CH₃SiNO (space group Pnma, No. 62) (under biaxial strain of -2% in the (001) plane) was studied in HSE06+BSE, where its binding energy of the lowest direct exciton equals 2.880 eV, its energy of the lowest bright exciton equals 6.144 eV and its refractive index at 589 nm with excitons equals 1.686.
Within DFT (r2SCAN), Cu₄SnP₁₀ (space group R3m, No. 160) is found to have a shear modulus of 58.9 GPa, a Young's modulus of 136 GPa, a Poisson ratio of 0.16, a density of 4.18 g/cm³, a hydrostatic bulk modulus of 65.9 GPa and a universal anisotropy index of 0.56.
Ga3PAs2 (space group I-4m2) was studied in SevenNet-0+D3(BJ) (machine-learned potential) (remark: without LO-TO splitting), where its highest zone-center phonon frequency equals 335 cm⁻¹.
Within DFT (r2SCAN), Nb₂RhIr (space group P4/mmm, No. 123) is found to have an electrons per atom (filled shells, Nb 4d) of 4.1, a band centre from the Fermi level (filled shells, Nb 4d) of -2.59 eV, an electrons per atom (filled shells, Rh 4d) of 8.2, a band centre from the Fermi level (filled shells, Rh 4d) of -2.97 eV, an electrons per atom (filled shells, Ir 5d) of 7.9 and a band centre from the Fermi level (filled shells, Ir 5d) of -3.22 eV.
Within HSE06 + spin-orbit coupling, Ag₂HgSnTe₂S₂ (space group C2, No. 5) is found to have a undoped Seebeck coefficient (best conducting, 300 K) of -474 μV/K, a undoped Seebeck coefficient (best conducting, 600 K) of -333 μV/K, a undoped Seebeck coefficient (best conducting, 900 K) of -233 μV/K, a undoped Seebeck coefficient (second, 300 K) of -677 μV/K, a undoped Seebeck coefficient (second, 600 K) of -366 μV/K and a undoped Seebeck coefficient (second, 900 K) of -256 μV/K.
Within r2SCAN+rVV10, K₃Sc₃US₈ (space group R3̄m, No. 166) is found to have a formation energy of -2.0 eV per atom.
ScAl2Si (space group I4/mmm) was studied in SevenNet-l3i5 (machine-learned potential), where its lowest optical phonon at the zone centre (negative if imaginary) equals -94.09 cm⁻¹.
H at an interstitial site complexed with O at an interstitial site in 4H-SiC was studied in DFT (r2SCAN), where its binding energy (positive if they attract) (H_i(+1) + O_i(0) → H_i–O_i(+1)) equals 1.94 eV and its binding energy (positive if they attract) (H_i(-1) + O_i(0) → H_i–O_i(-1)) equals 0.69 eV.
Within DFT (r2SCAN), (Ga₀.₇₄Al₀.₂₆)₂O₃ glass (remark: a learned potential made the glass) is found to have a static dielectric constant of 10.594.
Experimentally, In0.8Ga0.2As (alloy, F-43m) has a highest zone-centre phonon of 250 cm⁻¹ (far-infrared reflectivity). Within DFT (PBEsol), In₄GaAs₅ (space group Imm2, No. 44) (remark: without LO-TO splitting) is found to have a highest zone-center phonon frequency of 242 cm⁻¹.
C₇H₅ClN₂O₃ (space group P2₁/c, No. 14) was studied in hybrid DFT (HSE06), where its calculated least direct gap equals 3.55 eV and its calculated band gap with spin-orbit coupling equals 3.55 eV.
berlinite-type BPO₄ was studied in DFT (r2SCAN), where its powder d equals 0.49 pm/V, its largest d with pump and harmonic polarised alike equals 0.71 pm/V and its Miller ratio equals 0.101 pm/V.
Within DFT (r2SCAN), Hf₃Ru₂Zn (space group P4/mmm, No. 123) is found to have a nearest neighbours (Hf–Ru) of 2.79 Å and a nearest neighbours (Hf–Zn) of 2.84 Å.
InP was studied in r2SCAN+rVV10, where its largest acousto-optic figure of merit for longitudinal sound equals 49.28 10⁻¹⁵ s³/kg, its largest Brillouin figure n⁷p²/ρv equals 794.6 10⁻⁹ m² s/kg, its change of the mean refractive index with pressure equals -21.12 10⁻³ per GPa and its largest stress-optic coefficient equals 23.5 per TPa.
Within hybrid DFT (HSE06), In on Si's site next to Se on Si's site in diamond cubic Si (space group Fd-3m) is found to have a net spin moment (charge +1) of 0 μB and a net spin moment (charge 0) of 1 μB.
Within DFT (r2SCAN), Ti₂MnPtSb₂ (space group R3m, No. 160) is found to have a formation energy of -0.6 eV per atom.
Within DFT (r2SCAN), the (10-10) surface of LaScPt2Si2 (space group P-3m1) (ending in half a plane of LaSc over PtSi) is found to have a mean surface energy of 1.85 J/m² and a mean tensile surface stress averaged over directions of 0.6 N/m.
Within r2SCAN+rVV10, germanium-arsenic-tellurium-sulfur glass (9 at.% Ge, 15 at.% As, 56 at.% Te and 20 at.% S) (remark: a learned potential made the glass; this method failed its lab check; its conductivities tend to be low) is found to have a Allen-Feldman thermal conductivity at 300 K of 0.130 W/(m K) and a thermal diffusivity at 300 K of 0.108 mm²/s.
Within DFT (PBEsol), Mg₂Zn₃S₃Te₂ (space group R3m, No. 160) is found to have a lowest optical phonon at the zone centre (negative if imaginary) of 27.33 cm⁻¹.
Within r2SCAN+U, tungsten bronze-type K₂CeTa₅O₁₅ is found to have a formation energy of -3.3 eV per atom.
Within hybrid DFT (HSE06), an O vacancy defect in SiO₂ glass (arithmetic mean over sites) (remark: this method failed its lab check; a learned potential made the glass; HSE06 spreads holes too much in silica) is found to have a transition level above valence band (+2/+1) of 3.18 eV, a transition level below conduction band (+2/+1) of 4.31 eV, a transition level above valence band (+1/0) of 1.93 eV, a transition level below conduction band (+1/0) of 5.56 eV, a transition level above valence band (-1/-2) of 7.08 eV and a transition level below conduction band (-1/-2) of 0.41 eV.
Pb2Sn2SeTe3 (space group R3m) (-1% biaxial strain in the (0001) plane) was studied in PBEsol0, where its volume equals 31 Å³ per atom.
Within a Pourbaix diagram (r2SCAN, with tabulated energies of ions and oxides), Hf₂Sb (space group I4/mmm, No. 139) (pH: 7) is found to have a driving force to decompose in water at pH 7 and 1.23 V of 8.60 eV per atom, a share of its atoms other than O and H that dissolve or leave as gas at pH 7 and 1.23 V of 33 % and a volume of the solids with oxygen that it turns into at pH 7 and 1.23 V, over its own of 1.1.
Cr₂MnSnN (space group P4/mmm, No. 123) was studied in r2SCAN + spin-orbit coupling, where its magnetic anisotropy constant equals 0.17 MJ/m³ and its magnetic anisotropy energy equals 0.025 meV per magnetic atom.
Within r2SCAN+rVV10, Hg₂CdTe₃ (space group Cc, No. 9) is found to have an energy above hull of 4 meV/atom, a cohesive energy of 2.00 eV/atom, a density of 7.15 g/cm³ and a formation energy with spin-orbit coupling of -0.285 eV/atom.
MnNiSeS (space group Pmm2, No. 25) ([010] axis strained uniaxially by +2%) was studied in rev-vdW-DF2, where its volume equals 17 Å³ per atom.
Cs₂Pd₂Sn (space group R3̄m, No. 166) was studied in G₀W₀@r2SCAN, where its lifetime of electrons at 2 eV by G0W0 equals 2.4 fs, its inelastic mean free path of electrons at 2 eV by G0W0 equals 0.8 nm, its inelastic mean free path of electrons at 5 eV by G0W0 equals 0.44 nm, its lifetime of holes at 2 eV by G0W0 equals 6.7 fs and its inelastic mean free path of holes at 2 eV by G0W0 equals 0.7 nm.
Within HSEsol, Sr2Cr3As2O2 (space group I-4m2) (-1% biaxial strain in the (001) plane) is found to have a calculated band gap of 0.0 eV.
HfTe (space group Pnma, No. 62) was studied in hybrid DFT (HSE06), where its calculated band gap equals 0.0 eV.
CaMgSe2 (space group R-3m) was studied in PBEsol on HSE06 bands + spin-orbit coupling, where its electron mobility at 300 K (mean over directions) equals 66.85 cm²/(V s), its electron mobility at 300 K (in the basal plane) equals 66.13 cm²/(V s), its electron mobility at 300 K (along c) equals 68.28 cm²/(V s), its hole mobility at 300 K (mean over directions) equals 38.13 cm²/(V s), its hole mobility at 300 K (in the basal plane) equals 27.00 cm²/(V s) and its hole mobility at 300 K (along c) equals 60.39 cm²/(V s).
Within r2SCAN+U, La₂NiCoO₆ (space group R3̄, No. 148) is found to have a mean electron effective mass of 1.10 electron masses.
The (210) surface of YCrWO6 (space group Pna21) (ending in O (out of 7 O) over 3 O, O, YW, Cr, CrW, 6 O (out of 7 O) and O, from the bulk band edges) was studied in r2SCAN+U, where its surface ionization energy equals 6.1 eV.